crystal; space group; system; functional; remark; result; experiment
K2NaMoF6; Fm-3m; bands: r2scan; constrained RPA (on r²SCAN's bands without spin); -; "cRPA Hubbard U for the frontier d bands 6.2 eV; intra-atomic exchange parameter J_cRPA for the frontier d states 0.38 eV; correlation strength U/W of the frontier d bands from constrained RPA 39.23; energy cost of moving an electron between two ions divided by the hopping broadening of its orbitals 47.32"; -
NaI (sodium iodide); Fm-3m, no. 225; -; PBEsol; -; V/N 32.7 Å^3/atom; volume 33.90 Å³/atom (diffraction)
Li2PtF6; P312; -; r2SCAN; -; formation enthalpy -2.33 eV atom⁻¹; -
Mg4ZnCdO6; Pm; -; PBEsol; -; me* 0.28 m₀; -
ZnI3Br; I4122, no. 98; -; PBE; -; formation enthalpy -0.45 eV atom⁻¹; -
WTa2N3; P-6m2, no. 187; -; PET-MAD-S 1.6 (machine-learned potential); -; "G_VRH 175.6 GPa; aggregate Young's modulus Y (VRH) 435.8 GPa; stiffness matrix element C11 513.3 GPa; stiffness matrix element C12 178.9 GPa; stiffness matrix element C13 129.5 GPa; stiffness matrix element C33 622.2 GPa"; -
Mg2SrAs2; P-3m1, no. 164; -; r2SCAN; -; "maximum eigenvalue of the hole effective-mass tensor 0.69 m₀; splitting between the top two valence bands at the VBM 0.00 eV; smallest splitting between the lowest and next conduction bands near the conduction band minimum 1.34 eV; minimum splitting between the top two valence bands near the VBM 0.00 eV; energy of the lowest opposite-spin conduction state above the conduction band minimum 0.00 eV; abs(Ev↑ − Ev↓) 0.00 eV"; -
InP (indium monophosphide); -; +1.5% (001) biaxial strain; PET-MAD-S 1.6 (machine-learned potential); -; "mean κ_lat (T = 300 K) 72.47 W/(m K); κL (⊥ c, 300 K) 73.75 W/(m K); lattice thermal conductivity parallel to c (300 K) 69.91 W/(m K); directionally averaged lattice thermal conductivity at 300 K without isotope scattering 73.13 W/(m K)"; "InP (F-43m): thermal conductivity 0.68 W/(cm K) (300 K, n-type); unstrained InP (cubic, F-43m): thermal conductivity 68 W/(m K) (300 K); unstrained InP (zincblende, F-43m): thermal conductivity 68 W/(m K) (298 K)"
CsGaO2; C2/c; -; r2SCAN; -; "density 4.52 g/cc; energy relative to competing phases 89 meV per atom; crystal binding energy relative to isolated atoms 4.21 eV atom⁻¹"; -
calcium dicarbide-I; -; +1.5% strain applied along the [110] axis; PET-OMat-S (machine-learned potential); -; V/N 16.3 Å^3/atom; unstrained CaC2 (P-1): volume 16.32 Å³/atom (diffraction)
WHfK4P4; I222, no. 23; -; r²SCAN+rVV10; -; theoretical minimum direct energy gap 0.46 eV; -
Cu2SrS2; P-3m1, no. 164; -; r2SCAN; -; "density 5.00 g/cc; energy relative to competing phases 40 meV per atom; crystal binding energy relative to isolated atoms 4.18 eV atom⁻¹"; -
SnSi3; Fmm2; +0.5% biaxial strain in the (001) plane; PBEsol; -; "G_VRH 34.26 GPa; aggregate Young's modulus Y (VRH) 87.90 GPa; E(ε) − E(0) 0.440 meV per atom; half-trace of the in-plane stress tensor (compression negative) 0.632 GPa; νH 0.283; polycrystalline P-wave velocity 5.753 km/s"; -
HfGeN2; R3m, no. 160; -; PET-OMat-S (machine-learned potential); doubtful: it relaxed to a cell whose proportions differ from the given one's by over 8%; "G_VRH 66.44 GPa; aggregate Young's modulus Y (VRH) 171.1 GPa; stiffness matrix element C11 210.2 GPa; stiffness matrix element C12 90.26 GPa; stiffness matrix element C13 89.36 GPa; stiffness matrix element C33 254.4 GPa"; -
Cs4Pd3Se2Br6; C2/m; -; HSE06; -; theoretical E_gap 2.52 eV; -
HfVF6; R-3; -; r²SCAN+U; -; V/N 16.1 Å^3/atom; HfVF6 (Fm-3m): volume 16.25 Å³/atom (diffraction)
ZnAg2Mg; Fm-3m, no. 225; -; rSCAN; -; V/N 16.5 Å^3/atom; volume 16.78 Å³/atom (diffraction)
CaRuSi; P4/nmm; -; PBE; -; net spin moment 0.00 Bohr magnetons per atom; -
NaInTe2; I4/mcm; -; PBE; -; V/N 32.2 Å^3/atom; volume 31.53 Å³/atom (diffraction)
ZrZnSb2O8; P2, no. 3; -; r2SCAN; -; V/N 11.7 Å^3/atom; -
In2Mo3O12 (indium(III) molybdate); R3, no. 146; -; PBE; -; formation enthalpy -1.86 eV atom⁻¹; -
WHfN2(11-20) surface; P-6m2, no. 187; film thickness 8.8 Å; PBE; -; surface formation energy 2.30 J m⁻²; -
Cu2CaBaP2; P-3m1, no. 164; -; r2SCAN; -; net spin moment 0.00 Bohr magnetons per atom; -
Si5GeN8; Pm, no. 6; +3% (001) biaxial strain; HSE06@PBE; -; theoretical Eg (direct) 5.226 eV; -
W2S3Se; P3m1, no. 156; S-site N (N_S) (site 2 of 3), 1 out of 12; PBE+D3(BJ); -; "a-axis lattice constant 3.175 Å; c 12.25 Å; doped-site bond distance d_avg, averaged over the 3 nearest neighbours 2.004 Å; lattice volume change on a per-atom basis -0.943 %"; -
Y2InGaO6; P-6m2; -; PBE; -; hole conductivity effective mass (directional harmonic mean) 1.216 m₀; -
SnLi4O4; Cmcm, no. 63; -; r2SCAN; -; net spin moment 0.00 Bohr magnetons per atom; -
WC-type niobium(III) nitride; -; -0.8% (10-10) biaxial strain; PET-OMat-S (machine-learned potential); -; lowest Γ-point phonon frequency excluding acoustic modes (imaginary reported as negative) 526.7 cm^-1; -
Lu3Ba2F13; C2/m, no. 12; -; PBE; -; "density 6.48 g/cc; crystal binding energy relative to isolated atoms 5.67 eV atom⁻¹"; -
ZnB2Se4; I-4, no. 82; -; r2SCAN; -; "density 5.11 g/cc; energy relative to competing phases 55 meV per atom; crystal binding energy relative to isolated atoms 3.76 eV atom⁻¹"; -
Sn3BeBa; Pm-3m, no. 221; -; r2SCAN; -; formation enthalpy -0.04 eV atom⁻¹; -
ZnBaS2; Pnma, no. 62; -; HSE06; -; theoretical E_gap 2.87 eV; -